Uranium (U)
Ionization energy: 6.19 eV

Neptunium (Np)
Ionization energy: 6.27 eV